When trigonal K<sub>3</sub>Ag<sub>2</sub>MnCl<sub>9</sub> (potassium silver manganese chloride) (P-3m1) is calculated with r2SCAN+U+rVV10, the mean atoms-in-molecules (AIM) basin volume for K is 22.9 Å3, the mean atoms-in-molecules (AIM) basin volume for Ag is 15.6 Å3, the mean atoms-in-molecules (AIM) basin volume for Mn is 9.9 Å3 and the mean atoms-in-molecules (AIM) basin volume for Cl is 29.7 Å3. When Cu3Au-type Ir<sub>3</sub>V is calculated with r2SCAN, the Raman efficiency (strongest line) is 0 ×10⁻⁹ per cm per sr and the Raman efficiency (total) is 0 ×10⁻⁹ per cm per sr. When trigonal NaLaNiH<sub>6</sub> (sodium lanthanum nickel hydride) (P3m1) is calculated with r2SCAN, the electron effective mass m<sub>n</sub>* (density of states) is 4.7 m_0, the effective DOS N<sub>c</sub> (T = 300 K) is 2.6e+20 per cm³, the energy distance to the next-lowest conduction band with the same spin orientation is 0.14 eV, the m<sub>h</sub>* is 2.1 m_0, the hole DOS effective mass is 3.5 m_0 and the effective density of states for holes at T = 300 K is 1.6e+20 per cm³. We ran r2SCAN+rVV10 on orthorhombic SrSn<sub>2</sub>Te<sub>3</sub> (strontium tin telluride) (Pmc2<sub>1</sub>) and found that its E_above_hull is 83 meV atom⁻¹, its cohesive energy (E<sub>coh</sub>) is 3.52 eV atom⁻¹, its calculated density is 5.84 g cm⁻³ and its ΔE<sub>f</sub> with SOC is -0.775 eV atom⁻¹. We ran r2SCAN on cubic Sc<sub>2</sub>TcAl intermetallic (Fm-3m) (spin-orbit: if heavy) and found that its electrical resistivity of a square nanowire 8 nm wide at 300 K (r2SCAN, with any SOC correction) is 27.7 μΩ-cm. When MgZr5Ni6 (Immm) is calculated with r2SCAN, the main component V<sub>zz</sub> of the EFG tensor at Mg is 0.68 ×10²¹ V/m², the electric field gradient asymmetry η at the magnesium nucleus is 0.60, the magnitude of the Mg quadrupole coupling constant is 3.25 MHz and the frequency of the uppermost Mg NQR line is 0.918 MHz. We ran r2SCAN on Ta3VC2As2 (P3m1) and found that its volume-normalized absorption cross section of a small nanosphere in water (400–700 nm) is 13 μm²/μm³ and its volume-normalized absorption cross section of a small nanosphere in water (700–1350 nm) is 5.0 μm²/μm³. When KNO3 (R3m) is calculated with r2SCAN, the V/N is 15.0 Å3/atom. In experiments on KNO3 (R3m), the volume is 15.92 Å³/atom (diffraction).